First-principles data

Ag4 Ti3 (I4/mmm, no. 139), neutral vacancy on the silver sublattice (next to 8 Ag and 6 Ti), Ag-rich limit, 35-atom supercell; PBEsol; ΔE_f 1.38 eV
Ga1 Mn2 Re1 (Fm-3m, no. 225); MACE-MPA-0 (machine-learned potential); heat of formation -0.04 eV/atom
Co1 La1 O6 Pb1 Ru1 (Pc, no. 7); r²SCAN; density ρ 8.13 g/cm^3; signed distance to the hull of all other phases (positive above) 47 meV per atom; atomization energy per atom 5.35 eV/atom
a-(Al2O3)0.389(ZrO2)0.542(TiO2)0.069; r2SCAN with HSE06's shift (remark: a learned potential made the glass); computed E_Tauc 4.62 eV; refractive index at 633 nm 1.938
In1 Ru5 Sc4 (P4/mmm, no. 123); r²SCAN; EFG tensor eigenvalue V_zz for In -3.52 ×10²¹ V/m²; η of the EFG at In 0.00; In quadrupolar coupling constant C_Q (absolute value) 65.6 MHz; highest zero-field quadrupole resonance frequency of the In nuclei 10.9 MHz
Al1 Cu1 Ni1 Ta1 (F-43m, no. 216); r²SCAN; Re ε_r at 633 nm wavelength 6.6; imaginary part of the dielectric function at 633 nm 15
MnPtSe4 (C2/m); PBEsol+SOC; magnetic moment 0.49 μB/atom
ordered Ta0.5Nb0.5S2 (P-6m2, no. 187); r2SCAN+rVV10; saturation magnetization 0.15 T; spin polarization of the density of states at the Fermi level -52 %
BiAl2SbO8 (Cmmm); r2SCAN shifted to the HSE06 gap; computed absorption onset energy minus bandgap 0.69 eV; direct absorption onset at α = 10 μm⁻¹ 3.74 eV; direct absorption coefficient at 589 nm 0.00 per μm; η_max of an ideal 0.5 μm thick solar cell (direct transitions only) 5.1 %
I2 O1 Ta1 (C2/m, no. 12); r2SCAN+rVV10 shifted to the HSE06 gap; computed absorption onset energy minus bandgap 0.51 eV; direct absorption onset at α = 10 μm⁻¹ 3.09 eV; direct absorption coefficient at 589 nm 0.017 per μm; η_max of an ideal 0.5 μm thick solar cell (direct transitions only) 13.7 %
a-Hf0.66Zr0.34O0.819N0.787; r2SCAN with HSE06's shift (remark: a learned potential made the glass); computed E_Tauc 3.160 eV; refractive index at 633 nm 2.524
Co4 Cu1 Pd1 (P-6, no. 174); PET-OMat-S (machine-learned potential) (remark: without LO-TO splitting); top zone-centre optical mode 259 cm⁻¹
Am2 Mn2 O7 (Fd-3m, no. 227); r2SCAN+U; unscreened Drude plasma energy 1.46 eV; absorptance averaged over the solar spectrum in the opaque limit 73 %; VLT (10 nm film) 73 %; mean imaginary dielectric constant ε₂ due to interband transitions at wavelengths of 800 to 2500 nm 10
Li2B2O4(OH)4 (P21/c), at 300 K; r2SCAN+rVV10; lattice component of thermal conductivity (κ_l) 3.3 W/(m K); phonon thermal conductivity of the isotopically pure crystal 3.4 W/(m K); lattice thermal conductivity including grain-boundary scattering (100 nm grains) 2.7 W/(m K); lattice thermal diffusivity 1.3 mm²/s; isochoric heat capacity per unit volume 2.55 MJ/(m³ K)
Au1 Bi1 Se3 Sr1 (P2_1/m, no. 11); PBEsol; average volume per atom 25.5 A^3/atom
K3 O8 Se2 Tl1 (P-3m1, no. 164); r²SCAN; distance between the nearest selenium and oxygen atoms 1.63 angstrom; distance between the nearest potassium and oxygen atoms 2.51 angstrom; distance between the nearest thallium and oxygen atoms 2.69 angstrom
Sn3S2Br2 (C2/m); r2SCAN+rVV10; distance to the convex hull 40 meV per atom; atomization energy per atom 3.40 eV/atom; density ρ 4.86 g/cm^3; formation energy with SOC -0.603 eV/atom
LiAg3TiSe4 (P-43m); PBEsol+DMFT; maximum long-time d-shell magnetic moment in the paramagnetic phase 0.020 Bohr magnetons; largest instantaneous d-shell magnetic moment 1.533 Bohr magnetons
Ga2 Ni1 Tb1 (Cmcm, no. 63); r²SCAN; distance between the nearest nickel and gallium atoms 2.46 angstrom; distance between the nearest terbium and nickel atoms 2.86 angstrom
Be17 Zr2 (R-3m, no. 166), electrons as charge carriers; r2SCAN + SOC (remark: The undoped crystal's own electrons and holes change the coefficient by 10 μV/K or more up to 10²¹ per cm³ at 300 K, up to 10²¹ at 600 K and up to 10²¹ at 900 K, and the second set's often at heavier doping and lower temperature too. Those values, of which some even have their sign reversed, hang on the overlap, and on giving electrons and holes the same relaxation time); Seebeck coefficient (1e+18 cm⁻³ doping, 600 K) 4 uV/K; Seebeck coefficient (1e+19 cm⁻³ doping, 600 K) 4 uV/K; Seebeck coefficient (1e+20 cm⁻³ doping, 600 K) 3 uV/K; Seebeck coefficient (1e+21 cm⁻³ doping, 600 K) 1 uV/K
I6 In1 Na3 (R-3, no. 148); RS-DDH; computed band-gap energy 3.21 eV
cubic VH2 (110) grown on cubic Y3Al5O12 (110); r2SCAN+rVV10; minimum atom–atom distance between film and substrate 1.75 angstrom
Cu3 O12 Rb2 Se4 (P-1, no. 2); r2SCAN+U; maximum spin moment within an atomic sphere 0.73 Bohr magnetons
In2 Se4 Zn1 (I-4, no. 82); r²SCAN; high-frequency dielectric constant 6.87; vs experiment: In2 Se4 Zn1 (I-4): electronic permittivity 6.84 (film, nanostructure, transmittance and reflectance)
kosnarite (KZr2(PO4)3); r²SCAN; rigidity modulus 49.0 GPa; tensile modulus 130 GPa; Poisson's ratio ν 0.32; density ρ 3.15 g/cm^3; bulk modulus (K) 123 GPa; universal anisotropy 0.62; vs experiment: density 3.22 g/cm³ (single crystal, X-ray density, X-ray diffraction)
Ca1 Cu10 Zn2 (Fmmm, no. 69); r2SCAN with the coupling to phonons; Sommerfeld coefficient γ (r2SCAN, SOC-corrected where applicable) 12.82 mJ/(mol K²)
Dy1 I1 S1 (Pmmn, no. 59), at 600 kelvin; r2SCAN+rVV10; lattice component of thermal conductivity (κ_l) 1.0 W/(m K); phonon thermal conductivity of the isotopically pure crystal 1.0 W/(m K); lattice thermal conductivity including grain-boundary scattering (100 nm grains) 0.87 W/(m K); lattice thermal diffusivity 0.84 mm²/s; isochoric heat capacity per unit volume 1.21 MJ/(m³ K); heat-capacity-weighted anharmonic phonon linewidth as a percentage of frequency 5.1
wurtzite ZnTe (P6_3mc, no. 186), electrons as charge carriers; HSE06 + SOC; maximum power factor per unit relaxation time (PF/τ) at 300 K 19 ×10¹⁰ W/(m K² s); maximum power factor per unit relaxation time (PF/τ) at 600 K 70 ×10¹⁰ W/(m K² s); maximum power factor per unit relaxation time (PF/τ) at 900 K 130 ×10¹⁰ W/(m K² s)
B4 Ti3 (Immm, no. 71); HSE06 + SOC; thermopower of the undoped material at 300 K assuming DOS-proportional scattering -11 uV/K; thermopower of the undoped material at 600 K assuming DOS-proportional scattering -17 uV/K; thermopower of the undoped material at 900 K assuming DOS-proportional scattering -21 uV/K
Ga1 Pd1 Sc1 (P-6m2, no. 187); HSE06; min. optical phonon freq. at Γ (imag. as negative) 104.2 cm⁻¹
VH2/InGaP2 (001) interface; r2SCAN with HSE06 band edges (remark: this method failed its lab check); Schottky barrier Φ_n 0.68 eV; Schottky barrier Φ_p 1.05 eV
Ge1 O8 Zr3 (I-42m, no. 121), germanium self-interstitial; r2SCAN with HSE06 band edges (remark: further charges may be stable); ε(4-/2-) − E_v 5.03 eV; E_c − ε(4-/2-) 0.69 eV